{"formula": "alpha-potassium hydrogen fluoride (KHF2)", "case": "P = 4 GPa", "xc": "PET-OMAD-S (machine-learned potential)", "lowest zone-centre optic mode frequency (negative when imaginary) [cm⁻¹]": 86.20, "orientation-averaged linear thermal expansion coefficient αL(300 K) [ppm/K]": 29.50, "Grüneisen parameter at 300 K": 1.817, "isobaric heat capacity at 300 K [J/(mol K)]": 72.28, "entropy at 298.15 K [J/(mol K)]": 91.92, "expt.": "KHF2 (I4/mcm) at ambient pressure: heat capacity 18.39 cal/(mol K) (298 K); KHF2 (tetragonal, I4/mcm) at ambient pressure: standard entropy 104.2 J/(mol K) (298 K)"}
{"formula": "anatase TiO2", "sg": "I41/amd", "xc": "PET-OMAD-S (machine-learned potential)", "lowest zone-centre optic mode frequency (negative when imaginary) [cm⁻¹]": 124.6, "orientation-averaged linear thermal expansion coefficient αL(300 K) [ppm/K]": 6.416, "Grüneisen parameter at 300 K": 1.272, "isobaric heat capacity at 300 K [J/(mol K)]": 56.61, "entropy at 298.15 K [J/(mol K)]": 52.50, "expt.": "linear thermal expansion coefficient 10.2 10⁻⁶/K (anatase, polycrystal), heat capacity 56.7 J/(mol K) (anatase, 298 K), standard entropy 50 J/(mol K) (anatase, 298.15 K); TiO2 (rutile, P42/mnm): Grüneisen parameter 1.3 (298 K)"}
{"formula": "ordered AlAs0.25P0.75", "sg": "#215", "xc": "PET-OMAD-S (machine-learned potential)", "orientation-averaged linear thermal expansion coefficient αL(300 K) [ppm/K]": 2.961, "Grüneisen parameter at 300 K": 0.420, "isobaric heat capacity at 300 K [J/(mol K)]": 42.26, "entropy at 298.15 K [J/(mol K)]": 46.44}
{"formula": "HfRuNiSi2", "sg": "#119", "xc": "GGA-PBEsol", "lowest zone-centre optic mode frequency (negative when imaginary) [cm⁻¹]": 116.2, "orientation-averaged linear thermal expansion coefficient αL(300 K) [ppm/K]": 7.749, "Grüneisen parameter at 300 K": 1.826, "isobaric heat capacity at 300 K [J/(mol K)]": 111.30, "entropy at 298.15 K [J/(mol K)]": 136.45}
{"formula": "ScNi", "sg": "#221", "case": "P = 8 GPa", "xc": "GGA-PBEsol", "orientation-averaged linear thermal expansion coefficient αL(300 K) [ppm/K]": 8.796, "Grüneisen parameter at 300 K": 1.445, "isobaric heat capacity at 300 K [J/(mol K)]": 48.12, "entropy at 298.15 K [J/(mol K)]": 64.86}
{"formula": "MoAl12", "sg": "#204", "xc": "PBEsol, quasi-harmonic to first order, at constant pressure, with the electrons' part, if any", "molar heat capacity Cp at 300 K using the PBEsol functional [J/(mol K)]": 300}
{"formula": "maldonite (Au2Bi)", "xc": "GGA-PBEsol", "orientation-averaged linear thermal expansion coefficient αL(300 K) [ppm/K]": 17.16, "Grüneisen parameter at 300 K": 3.214, "isobaric heat capacity at 300 K [J/(mol K)]": 78.06, "entropy at 298.15 K [J/(mol K)]": 166.89}
{"formula": "Tl2DyCuSe3", "sg": "#160", "case": "element: Cu", "xc": "PBEsol, harmonic", "ratio of upper to lower edge frequency of the lowest phonon band gap (PBEsol, 1 if no gap)": 1, "zero-point vibrational energy calculated with PBEsol [meV atom⁻¹]": 18.4, "S_vib (298 K, PBEsol) [J/(mol K)]": 336.7, "harmonic Cv(298 K) from PBEsol [J/(mol K)]": 170.1, "average Cu vibrational frequency (PBEsol) [cm⁻¹]": 123, "single-axis r.m.s. vibration amplitude of copper at 298 K calculated with the PBEsol functional [Å]": 0.136}
{"formula": "K5GdO4", "sg": "#59", "xc": "a learned potential, harmonic, at constant volume, on a structure that the potential relaxed and DFT didn't", "harmonic heat capacity at 298 K by a learned potential [J/(mol K)]": 226}
{"formula": "galena (lead sulphide) (PbS)", "case": "P = 3 GPa", "xc": "GGA-PBEsol", "orientation-averaged linear thermal expansion coefficient αL(300 K) [ppm/K]": 12.96, "Grüneisen parameter at 300 K": 1.750, "isobaric heat capacity at 300 K [J/(mol K)]": 48.98, "entropy at 298.15 K [J/(mol K)]": 84.24, "expt.": "PbS (Fm-3m) at ambient pressure: Grüneisen parameter 1.94 (derived from expansion, compressibility and heat capacity), heat capacity 49.5 J/(mol K) (298.15 K, evaluated compilation); PbS (cubic, Fm-3m) at ambient pressure: standard entropy 91.3 J/(mol K) (298 K); PbS (rock-salt, Fm-3m) at ambient pressure: linear thermal expansion coefficient 20 10⁻⁶/K (300 K)"}
{"formula": "BaCu2Se2", "sg": "#139", "xc": "PET-OMAD-S (machine-learned potential)", "lowest zone-centre optic mode frequency (negative when imaginary) [cm⁻¹]": 57.44, "orientation-averaged linear thermal expansion coefficient αL(300 K) [ppm/K]": 29.39, "CTE perpendicular to c at 300 K [ppm/K]": 46.34, "αc at 300 K [ppm/K]": -4.525, "Grüneisen parameter at 300 K": 2.691, "isobaric heat capacity at 300 K [J/(mol K)]": 130.10, "expt.": "BaCu2Se2 (Pnma): Grüneisen parameter 2.03 (295 K, heat capacity with expansion and bulk modulus from synchrotron XRD)"}
{"formula": "K2AlH5", "sg": "#123", "xc": "r2SCAN, harmonic", "upper bound over lower bound of the lowest forbidden phonon frequency range (DFT-r2SCAN, 1 if there is none)": 1.23, "r2SCAN ZPE [meV atom⁻¹]": 124.5, "vib. entropy (298 K, r2SCAN) [J/(mol K)]": 124.0, "harmonic heat capacity at 298 K by r2SCAN [J/(mol K)]": 104.0}
{"formula": "lanthanum yttrium oxide (LaYO3)", "sg": "#161", "xc": "r2SCAN, harmonic, at constant volume", "harmonic heat capacity at 298 K by r2SCAN [J/(mol K)]": 105.0}
{"formula": "La2Lu3Pd2Ag2", "sg": "#139", "case": "element: La", "xc": "r2SCAN, harmonic", "upper bound over lower bound of the lowest forbidden phonon frequency range (DFT-r2SCAN, 1 if there is none)": 1, "r2SCAN ZPE [meV atom⁻¹]": 14.7, "vib. entropy (298 K, r2SCAN) [J/(mol K)]": 459.0, "mean vibration frequency of lanthanum atoms with the r²SCAN meta-GGA [cm⁻¹]": 57, "mean force constant of La (r2SCAN) [N/m]": 30, "one-dimensional root-mean-square displacement of lanthanum at 0 K from r2SCAN [Å]": 0.049}
{"formula": "LiYbGa4", "sg": "#187", "xc": "PBEsol, quasi-harmonic to first order, at constant pressure, with the electrons' part, if any", "molar heat capacity Cp at 300 K using the PBEsol functional [J/(mol K)]": 147.0}
{"formula": "ZnTe", "sg": "F-43m", "xc": "GGA-PBEsol", "orientation-averaged linear thermal expansion coefficient αL(300 K) [ppm/K]": 7.912, "Grüneisen parameter at 300 K": 0.855, "isobaric heat capacity at 300 K [J/(mol K)]": 48.32, "entropy at 298.15 K [J/(mol K)]": 81.50, "expt.": "linear thermal expansion coefficient 8.3 10⁻⁶/K, Grüneisen parameter 0.07 (zincblende, low-temperature limit, from thermal expansion), heat capacity 49.7 J/(mol K) (zincblende, 298 K), standard entropy 77.8 J/(mol K) (zincblende, 298 K)"}
{"formula": "δ-niobium dihydride (NbH2)", "xc": "LDA", "lowest zone-centre optic mode frequency (negative when imaginary) [cm⁻¹]": 1136, "orientation-averaged linear thermal expansion coefficient αL(300 K) [ppm/K]": 4.097, "Grüneisen parameter at 300 K": 1.184, "isobaric heat capacity at 300 K [J/(mol K)]": 28.518, "entropy at 298.15 K [J/(mol K)]": 33.48}
{"formula": "SrAlGeH", "sg": "#156", "xc": "PET-OMAD-S (machine-learned potential)", "orientation-averaged linear thermal expansion coefficient αL(300 K) [ppm/K]": 17.89, "Grüneisen parameter at 300 K": 1.466, "isobaric heat capacity at 300 K [J/(mol K)]": 77.48, "entropy at 298.15 K [J/(mol K)]": 104.44}
{"formula": "Ca3Ga3Sn2GeH3", "sg": "#146", "xc": "GGA-PBEsol", "orientation-averaged linear thermal expansion coefficient αL(300 K) [ppm/K]": 16.87, "Grüneisen parameter at 300 K": 1.321, "isobaric heat capacity at 300 K [J/(mol K)]": 244.6, "entropy at 298.15 K [J/(mol K)]": 352.8}
{"formula": "LaRe4Ge2", "sg": "#65", "case": "element: Ge", "xc": "PBEsol, harmonic, at constant volume", "harmonic Cv(298 K) from PBEsol [J/(mol K)]": 165.2}
{"formula": "alpha-copper gallium oxide (CuGaO2)", "case": "P = 10 GPa", "xc": "PET-OMAD-S (machine-learned potential)", "lowest zone-centre optic mode frequency (negative when imaginary) [cm⁻¹]": 115.0, "orientation-averaged linear thermal expansion coefficient αL(300 K) [ppm/K]": 5.082, "CTE perpendicular to c at 300 K [ppm/K]": 8.036, "αc at 300 K [ppm/K]": -0.827, "Grüneisen parameter at 300 K": 0.977, "isobaric heat capacity at 300 K [J/(mol K)]": 75.76}
{"formula": "PbAs2O6", "sg": "#162", "xc": "PET-OMAD-S (machine-learned potential)", "lowest zone-centre optic mode frequency (negative when imaginary) [cm⁻¹]": 80.82, "orientation-averaged linear thermal expansion coefficient αL(300 K) [ppm/K]": 7.702, "Grüneisen parameter at 300 K": 1.076, "isobaric heat capacity at 300 K [J/(mol K)]": 165.96, "entropy at 298.15 K [J/(mol K)]": 178.47}
{"formula": "CaCo2O4", "sg": "Pmmn", "xc": "a learned potential, quasi-harmonic to first order, at constant pressure, on a structure that the potential relaxed and DFT didn't", "constant-pressure heat capacity at 300 K from a machine-learning potential [J/(mol K)]": 123.2}
{"formula": "PtIn", "sg": "P63/mmc", "xc": "PET-MAD corrected by r2SCAN, by thermodynamic integration", "temperature of fusion (T_fus) [K]": 1231, "latent heat of melting from a potential corrected by density functional theory [kJ/mol]": 41.2, "volume change on melting (DFT-corrected potential) [%]": -1.2}
{"formula": "YAl2Si2", "sg": "P-3m1", "xc": "GGA-PBEsol", "lowest zone-centre optic mode frequency (negative when imaginary) [cm⁻¹]": 151.0, "orientation-averaged linear thermal expansion coefficient αL(300 K) [ppm/K]": 9.809, "Grüneisen parameter at 300 K": 1.304, "isobaric heat capacity at 300 K [J/(mol K)]": 112.30, "entropy at 298.15 K [J/(mol K)]": 129.85}
{"formula": "carobbiite (potassium fluoride) (KF)", "xc": "GGA-PBEsol", "orientation-averaged linear thermal expansion coefficient αL(300 K) [ppm/K]": 33.05, "Grüneisen parameter at 300 K": 1.599, "isobaric heat capacity at 300 K [J/(mol K)]": 49.48, "entropy at 298.15 K [J/(mol K)]": 66.52, "expt.": "linear thermal expansion coefficient 34.8 10⁻⁶/K (300 K), Grüneisen parameter 1.45 (298.15 K, thermodynamic), heat capacity 49.04 J/(mol K) (298 K), standard entropy 66.57 J/(mol K) (298 K)"}
{"formula": "zinc-blende ZnO", "case": "P = 6 GPa", "xc": "GGA-PBEsol", "Grüneisen parameter at 300 K": 0.182, "isobaric heat capacity at 300 K [J/(mol K)]": 39.28, "entropy at 298.15 K [J/(mol K)]": 44.78, "expt.": "ZnO (hexagonal, P63mc) at ambient pressure: heat capacity 40.2 J/(mol K) (single crystal); ZnO (wurtzite, P63mc) at ambient pressure: Grüneisen parameter 0.801 (298 K, thermodynamic, from expansion, bulk modulus and heat capacity); ZnO (zincite, P63mc) at ambient pressure: standard entropy 43.64 J/(mol K) (298 K)"}
{"formula": "Y2NbBe4S", "sg": "#166", "case": "element: Be", "xc": "PBEsol, harmonic", "ratio of upper to lower edge frequency of the lowest phonon band gap (PBEsol, 1 if no gap)": 1.35, "zero-point vibrational energy calculated with PBEsol [meV atom⁻¹]": 62.1, "S_vib (298 K, PBEsol) [J/(mol K)]": 159.2, "average Be vibrational frequency (PBEsol) [cm⁻¹]": 476, "beryllium mean force constant ⟨F⟩ calculated with PBEsol [N/m]": 125, "single-axis r.m.s. vibration amplitude of beryllium at 0 K calculated with the PBEsol functional [Å]": 0.0649}
{"formula": "rock-salt cesium chloride (CsCl)", "xc": "GGA-PBEsol", "orientation-averaged linear thermal expansion coefficient αL(300 K) [ppm/K]": 36.60, "Grüneisen parameter at 300 K": 1.632, "isobaric heat capacity at 300 K [J/(mol K)]": 51.86, "entropy at 298.15 K [J/(mol K)]": 104.82, "expt.": "CsCl (CsCl structure, Pm-3m): linear thermal expansion coefficient 46.6 10⁻⁶/K (300 K, X-ray); CsCl (Pm-3m): Grüneisen parameter 1.97 (expansion), heat capacity 52.48 J/(mol K) (300 K), standard entropy 101.17 J/(mol K) (298 K)"}
{"formula": "La3AlO", "sg": "#221", "xc": "PBEsol, quasi-harmonic to first order, at constant pressure, with the electrons' part, if any", "molar heat capacity Cp at 300 K using the PBEsol functional [J/(mol K)]": 120.0}
{"formula": "PbSbO2Cl", "sg": "Cmcm", "xc": "self-consistent phonons (a learned potential corrected by r2SCAN, on DFT's structure as the potential relaxed it when warm)", "onset temperature of phonon stability (SCPH, ML potential corrected to r²SCAN) [K]": 0.0, "static frequency of the softest cell-doubling mode at 300 K (SCPH, r2SCAN-corrected potential) [cm⁻¹]": 25, "static frequency of the lowest Γ-point optical phonon at 300 K from SCPH with an r2SCAN-corrected potential [cm⁻¹]": 57, "minimum static SCPH frequency in the supercell at 300 K with a machine-learned potential corrected to r2SCAN [cm⁻¹]": 18, "vibrational entropy at 300 K by SCPH in a potential corrected to r2SCAN [J/(mol K)]": 160.5, "vibrational contribution to the free energy at 300 K by SCPH with an interatomic potential corrected to the r2SCAN level [meV atom⁻¹]": -12.0}
{"formula": "2H-aluminum nitride (AlN)", "xc": "GGA-PBEsol", "orientation-averaged linear thermal expansion coefficient αL(300 K) [ppm/K]": 2.940, "Grüneisen parameter at 300 K": 0.735, "isobaric heat capacity at 300 K [J/(mol K)]": 30.62, "entropy at 298.15 K [J/(mol K)]": 20.86, "expt.": "linear thermal expansion coefficient 4.4 10⁻⁶/K (ceramic, approximate), heat capacity 30.1 J/(mol K) (wurtzite, 298 K), standard entropy 20.2 J/(mol K) (single crystal, 298 K)"}